Simulation summary

compound, symmetry, system, method, result, lab value
CePtAl4 intermetallic, Cmcm, -, r²SCAN, volume 19.0 Å³ per atom, -
rubidium tin fluoride RbSn2F5, I4/mmm, -, r²SCAN+rVV10, net magnetic moment 0.00 μB per atom, -
Na5InSe4, I222, -, r²SCAN+rVV10, net magnetic moment 0.00 μB per atom, -
AlBN2, P-4m2, -, PBE, mean electron effective mass 0.42 electron masses, -
lithium molybdenum fluoride Li2MoF5, C2/m, -, r²SCAN, density 3.47 g/cm³; energy above competing phases 39 meV/atom; cohesive energy 4.49 eV/atom, -
holmium nickel aluminum boride Ho2Ni2AlB6, Cmmm, -, r²SCAN, volume 10.7 Å³ per atom, -
potassium tantalum selenide K3TaSe4, I-43m, -, "r²SCAN with independent particles and HSE06's gap, where absorption reaches 1 per μm", photon energy at which absorption reaches 1 per μm 2.84 eV, -
pentaniobium trisilicide (Nb5Si3), P6_3/mcm, -, PBE, density of states within about 0.4 eV of the Fermi level 0.706 states/eV per atom, -
ZnAl2O4 spinel, Fd-3m, -, PET-OMat-S (machine-learned potential), volume 9.8 Å³ per atom, volume = 9.44 Å³/atom (diffraction)
Co2P2O7, C2/m, -, r²SCAN+U, density 4.07 g/cm³, -
RbO3Cl, R3m, -, PBEsol, lowest optical phonon at the zone centre (negative if imaginary) 74.18 cm⁻¹, -
W2CSi, P-6m2, -, PET-MAD-S 1.6 (machine-learned potential), volume 12.5 Å³ per atom, -
scandium cadmium indium oxide ScCdInO4, R3m, "(11-20) surface, t_film = 3.4 Å", PET-MAD-S 1.6+D3(BJ) (machine-learned potential), surface energy 1.11 J/m², -
Hf6Cu8Be15 intermetallic, Fm-3m, -, r²SCAN, formation energy -0.28 eV per atom, -
aktashite (Hg3Cu6As4S12), -, uniaxial strain ε = +1.5% along [0001], PBE, "energy relative to the unstrained cell 1.048 meV/atom; uniaxial stress, positive in tension 1.125 GPa", -
cobalt aluminum telluride CoAl3Te, P4/nmm, -, r²SCAN+rVV10, calculated band gap 0.00 eV, -
Ti3SiRu4, Im-3m, -, PET-OMAD-S (machine-learned potential), shear modulus (Hill average) 128.9 GPa; Young's modulus (Hill average) 324.8 GPa; highest zone-centre vibration of the computed cell 311.5 cm⁻¹; energy of mixing from TiRu and SiRu in the Pm-3m structure -77.71 meV/atom; Poisson's ratio (Hill average) 0.260; longitudinal speed of sound in a polycrystal 6.713 km/s, -
TiO2(B), C2/m, -, G0W0@r²SCAN, calculated band gap by G0W0 4.57 eV, "band gap = 3.0 eV (TiO2 (B), n-type)"
BaIn2Al2 intermetallic, I4/mmm, -, "r²SCAN, harmonic", "lowest optical phonon at Γ (negative if imaginary) by r2SCAN 64 cm⁻¹; highest phonon at Γ without the LO shift by r2SCAN 346 cm⁻¹; lowest phonon among the waves that double the cell (negative if imaginary) by r2SCAN 58 cm⁻¹; most imaginary phonon (negative, or 0 if there is none) by r2SCAN 0 cm⁻¹; top of the phonon spectrum by r2SCAN 346 cm⁻¹; mean phonon frequency by r2SCAN 143 cm⁻¹", -
scandium vanadium tungsten oxide ScVWO7, R3m, -, r²SCAN, volume 20.7 Å³ per atom, -
cesium zinc niobium telluride CsZnNbTe4, I-4, -, r²SCAN, net magnetic moment 0.00 μB per atom, -
V2CuSi2, Immm, -, r²SCAN, calculated band gap 0.00 eV, -
metallic silver (Ag), Fm-3m, -, PBEsol, Poisson's ratio (Hill average) 0.364; longitudinal speed of sound in a polycrystal 3.958 km/s; transverse speed of sound in a polycrystal 1.828 km/s; elastic Debye temperature 240.1 K, "Poisson's ratio = 0.37 (polycrystal, 295 K), longitudinal speed of sound = 3.83 km/s, transverse speed of sound = 1.61 km/s (isotropic), Debye temperature = 220 K (fcc)"
CrSeI, F-43m, -, r²SCAN+rVV10, volume 26.9 Å³ per atom, -
neodymium niobium oxide Nd3NbO7, C222_1, -, r²SCAN, shear modulus 74 GPa; Young's modulus 188 GPa, -
rubidium lithium iron oxide Rb2LiFeO4, Cmc2_1, -, r²SCAN+U, formation energy -1.60 eV per atom, -
cadmium diarsenide (CdAs2), I4_122, at 1.5 gigapascals, r²SCAN+D4, hole mass (harmonic mean over directions) 0.203 m_e, "CdAs2 (tetragonal, I4122) at ambient pressure: hole mass = 0.094 m_e (single crystal, longitudinal, cyclotron resonance)"
sodium barium bismuth fluoride NaBaBiF6, P3, -, "at 0 K, r²SCAN", largest clamped Pockels coefficient r 8.40 pm/V; clamped n³r in the best direction 36.1 pm/V; largest clamped n³r over the permittivity along the field 2.66 pm/V, -
lithium yttrium selenide LiYSe2, R-3m, -, HSEsol, formation energy -1.94 eV per atom, -
lutetium titanium oxide LuTiO3, R32, spin-unpolarized, r²SCAN, formation energy -3.37 eV per atom, -
IrCuAl intermetallic, P3m1, -, PBEsol, volume 13.4 Å³ per atom, -
MnFeO4B, Pnma, -, r²SCAN+U, shear modulus 59 GPa; Young's modulus 156 GPa, -